First-principles data

formula	symmetry	theory	V/N [Å³ per atom]	experimental value
La2Ni8P	Amm2	DFT-r2SCAN	14.4	-
PtSeTe	C2/m	PET-OMat-S (machine-learned potential)	24.7	-
MnNi$_6$Cu$_5$	P2/m	DFT-r2SCAN	11.1	-
Mg$_2$RuH$_6$	Fm$\bar{3}$m	MACE-MPA-0 (machine-learned potential)	8.2	-
HfMo$_3$O$_6$	P2/m	DFT-r2SCAN	12.3	-
UPdSb2	P4/nmm	DFT-r2SCAN	23.7	-
TaVB4	Immm	r2SCAN+SOC	8.5	-
K$_2$VSbSe$_2$S$_3$	P2$_1$/m	r2SCAN+rVV10	28.6	-
barytocalcite barium calcium carbonate	-	DFT-r2SCAN	13.3	volume = 13.32 Å³/atom (diffraction)
Sr$_3$VAsO$_8$	R3m	PET-MAD-S 1.6 (machine-learned potential)	14.0	-
V$_2$NbGa$_2$	P4/mbm	DFT-HSE06	14.8	-
ordered Sn$_{0.375}$Ge$_{0.625}$	Cm	GFN1-xTB (tight binding)	27.2	-